DFT results

NiVSe₄ in #8 by r²SCAN+rVV10 → formation energy -0.54 eV atom⁻¹
BiSbSSe₂ in #6 by r²SCAN+D3(BJ) → formation energy -0.36 eV atom⁻¹
Hf₂Fe₂Al in #71 by r2SCAN meta-GGA → formation energy -0.20 eV atom⁻¹
Th₇Rh₃ in #186 by optB88-vdW → formation energy -0.60 eV atom⁻¹; vs experimental value: formation enthalpy = -757.3 kJ/mol, or -0.7849 eV/atom (hexagonal, 298 K)
K₂LiCoCl₆ in #164 by r²SCAN+U+rVV10 → formation energy -1.62 eV atom⁻¹
InPd in P63/mmc by r2SCAN meta-GGA → formation energy -0.50 eV atom⁻¹; vs experimental value: InPd (Pm-3m): formation enthalpy = -122.8 kJ/mol (powder, 320 K, liquid-tin solution calorimetry)
CaTiN2 in Pmmn by r2SCAN meta-GGA → formation energy -1.68 eV atom⁻¹
MnIrO₄ in #14 by r²SCAN+U → formation energy -1.43 eV atom⁻¹
Ca₄BiTeSBr in #119 by BEEF-vdW → formation energy -1.62 eV atom⁻¹
Mg₃CuAl₃Ge₂ in #189 by r2SCAN meta-GGA → formation energy -0.19 eV atom⁻¹
ZrTi₂Pt₂NiGe₃ in #1, P1 order with 50% unlike pairs by PET-OMat-S+D3(BJ) (machine-learned potential) → formation energy -0.82 eV atom⁻¹
Lu6WO12 in R-3 by r²SCAN+D3(BJ) → formation energy -3.64 eV atom⁻¹
GdSc₃S₆ in #176 by r2SCAN meta-GGA → formation energy -2.21 eV atom⁻¹
calcium iridate in #62 by r2SCAN meta-GGA → formation energy -1.85 eV atom⁻¹
BaSrSiSe4 in P21/m by r²SCAN+rVV10 → formation energy -1.65 eV atom⁻¹
MoSi in Pnma by r2SCAN meta-GGA → formation energy -0.34 eV atom⁻¹
Fe₃Co₂ in #166 by r2SCAN meta-GGA → formation energy -0.16 eV atom⁻¹
yttrium niobate in #36 by r²SCAN+rVV10 → formation energy -3.40 eV atom⁻¹
Sc2AsTe in P63/mmc by r2SCAN meta-GGA → formation energy -1.57 eV atom⁻¹
La₄Pb₃ in #148 by DFT (PBEsol) → formation energy -0.61 eV atom⁻¹; vs experimental value: La4Pb3 (phase not stated): formation enthalpy = -489.1 kJ/mol (direct isoperibol calorimetry)
HfIrCoAl in #216 by RPA@PBEsol (remark: doubtful: it includes the strain energy of another functional's geometry) → formation energy -0.76 eV atom⁻¹
CuAl0.75B0.25Se2 in I-42d, random alloy by r2SCAN meta-GGA → formation energy -0.59 eV atom⁻¹
CaGeP2 in I-42d by r2SCAN meta-GGA → formation energy -0.64 eV atom⁻¹
Sc₃AlO in #63 by r2SCAN meta-GGA → formation energy -1.53 eV atom⁻¹
MnN in F-43m by r²SCAN+rVV10 → formation energy -0.49 eV atom⁻¹
Mg8Ni3O12 in P3112 by r²SCAN+U → formation energy -2.40 eV atom⁻¹
Ra2NbVO6 in I4/mmm by r²SCAN+U → formation energy -3.04 eV atom⁻¹
Y₂Ni₄GaSi₃ in #115 by r2SCAN meta-GGA → formation energy -0.82 eV atom⁻¹
Zn3GeO5 in Pca21 by r2SCAN meta-GGA → formation energy -1.69 eV atom⁻¹
SrZrN₂ in #166 by RPA@r²SCAN → formation energy -1.47 eV atom⁻¹
Y₂CrVO₈ in #22 by r²SCAN+U → formation energy -3.01 eV atom⁻¹
Cs2Ga2As2O7 in Imm2 by r2SCAN meta-GGA → formation energy -1.84 eV atom⁻¹